{"formula": "RuCuAl4", "sg": "I4/mmm", "case": "neutral Al vacancy, 24-atom cell, from the pure elements", "xc": "OFR2", "remark": "doubtful: it includes the strain energy of another functional's geometry", "ΔE_f [eV]": 1.29}
{"formula": "Zr₂TiGeO₈", "sg": "No. 44", "xc": "HSE06", "heat of formation [eV per atom]": -2.99}
{"formula": "boron subarsenide (B₆As)", "case": "Te-for-As substitution", "xc": "r2SCAN with HSE06 band edges", "remark": "further charges may be stable", "(0/+) defect level above the top of the valence band [eV]": 2.79, "donor ionization energy (0/+) [eV]": 0.61}
{"formula": "uranium ruthenium boride URuB₄", "sg": "No. 65", "case": "neutral U vacancy, uranium-rich environment", "xc": "r2SCAN", "defect formation energy without geometry optimisation [eV]": 4.42, "variation of the total magnetic moment [μ_B]": 1.9}
{"formula": "K₃BP₂", "sg": "No. 15", "xc": "r2SCAN+rVV10", "G-modulus [GPa]": 9.6, "E [GPa]": 25.2, "Poisson's ratio (μ)": 0.31, "crystallographic density D_x [g cm⁻³]": 1.86, "B [GPa]": 21.7, "universal anisotropy index A^U": 1.7, "measured": "K3BP2 (monoclinic): density 1.802 g/cm³ (single crystal, X-ray density)"}
{"formula": "Fe2TeSe3", "sg": "Pm", "xc": "HSE06", "calculated E_gap [eV]": 0.00}
{"formula": "AgScTe2", "sg": "P2/m", "xc": "r2SCAN+rVV10", "G-modulus [GPa]": 17.2, "E [GPa]": 46.0, "Poisson's ratio (μ)": 0.33, "crystallographic density D_x [g cm⁻³]": 5.93, "B [GPa]": 45.4, "universal anisotropy index A^U": 0.84}
{"formula": "magnesium selenide MgSe₂", "sg": "No. 166", "case": "+3.6% equibiaxial strain in (0001), other strain components zero", "xc": "HSE06", "frequency of the lowest Γ-point optical mode (negative values denote imaginary frequencies) [cm⁻¹]": 92.20}
{"formula": "C₉H₁₂N₆OS", "sg": "No. 2", "xc": "r2SCAN+rVV10", "energy separation between the two highest valence bands [eV]": 0.01}
{"formula": "Sc2Se", "sg": "Cmcm", "xc": "r2SCAN", "electron-phonon coupling parameter λ_ep": 0.29, "proportion of the total e-ph coupling strength λ carried by the three lowest-lying branches [%]": 19, "superconducting transition temperature [K]": 0.00, "superconducting Tc from anisotropic theory [K]": 0.00, "phonon-enhanced Sommerfeld coefficient [mJ/(K² mol of formula units)]": 6.4, "Fermi-level density of states g(E_F) summed over spin [per eV per atom]": 0.70}
{"formula": "K2ZrTeO6", "sg": "Fm-3m", "xc": "r2SCAN", "first-neighbor distance r(Te–O) [Å]": 1.93, "first-neighbor distance r(Zr–O) [Å]": 2.09, "first-neighbor distance r(K–O) [Å]": 2.84}
{"formula": "Na₄Al₃Si₃O₁₂I", "sg": "No. 218", "xc": "HSE06", "calculated E_gap [eV]": 5.47}
{"formula": "C₁₀H₆CaN₄O₄", "sg": "No. 141", "xc": "r2SCAN+rVV10 and r2SCAN", "ν of the strongest IR band [cm⁻¹]": 1644, "integrated molar absorption coefficient of the strongest IR band [km/mol]": 1898, "sum of IR intensities [km/mol]": 5835, "highest polar longitudinal optical phonon frequency [cm⁻¹]": 3193}
{"formula": "Fr₂NaLaAt₆", "sg": "No. 225", "xc": "r2SCAN+rVV10", "heat of formation [eV per atom]": -1.45}
{"formula": "MgIn₂S₄(100) (Fd3̄m) deposited on WO₃(001) (P4/nmm)", "xc": "r2SCAN+rVV10", "work of separation per unit area [J/m2]": 1.02, "d_min (film–substrate) [Å]": 2.00, "potential step due to the interface dipole [eV]": 0.226}
{"formula": "I-42m Zr3GeO8(001) on P43212 ZnP2(001)", "xc": "r2SCAN+rVV10 with HSE06 band edges", "ΔE_v (Zr₃GeO₈ relative to ZnP₂) [eV]": -3.29, "ΔE_c (Zr₃GeO₈ relative to ZnP₂) [eV]": 0.30}
{"formula": "Mg₄RhCu intermetallic", "sg": "No. 97", "case": "sheared by +6.75% between the [110] and [001] axes", "xc": "HSE06", "DOS near E_F (about ±0.2 eV) [states/eV per atom]": 0.199, "energy relative to the unstrained structure [meV/atom]": 9.385, "shear stress τ [GPa]": 2.507}
{"formula": "SnMoSSe₃", "sg": "No. 6", "xc": "PBEsol+DMFT", "calculated E_gap [eV]": 0.00}
{"formula": "Al₂O₃ covered by Sb₃Pt", "xc": "r2SCAN", "remark": "a learned potential made the glass", "vacuum work function of the separated metal slab [eV]": 4.478, "W_sep (unrelaxed) [J/m2]": 0.207}
{"formula": "Tm2Fe17C3", "sg": "R-3m", "case": "(10-14) surface", "xc": "r2SCAN", "γ_surf [J/m2]": 2.40}
{"formula": "C₁₈H₁₆N₂O₄", "sg": "No. 2", "xc": "r2SCAN+rVV10", "N 2p orbital occupancy per atom": 3.6, "occupied N 2p band center relative to the valence band maximum [eV]": -3.95}
{"formula": "orthorhombic barium metatitanate", "xc": "PBEsol", "lattice parameter a [Å]": 3.954, "b lattice parameter [Å]": 5.655, "c lattice constant [Å]": 5.672, "measured": "a = 3.99, b = 5.669, c = 5.682 Å (diffraction, on the paper's own axes)"}
{"formula": "MgHfZr", "sg": "P4/nmm", "xc": "r2SCAN", "EFG tensor eigenvalue V_zz for Mg [×10²¹ V/m²]": -0.17, "EFG asymmetry parameter η at the Mg site": 0.00, "Mg quadrupolar coupling constant C_Q (absolute value) [MHz]": 0.802, "highest zero-field quadrupole resonance frequency of the Mg nuclei [MHz]": 0.241, "EFG tensor eigenvalue V_zz for Hf [×10²¹ V/m²]": 0.58, "EFG asymmetry parameter η at the Hf site": 0.00}
{"formula": "layered perovskite Na₂La₂Ti₃O₁₀", "xc": "r2SCAN shifted to the HSE06 gap", "real part of the refractive index at 589 nm with the electric field perpendicular to c": 2.15, "n_c(589 nm)": 2.18}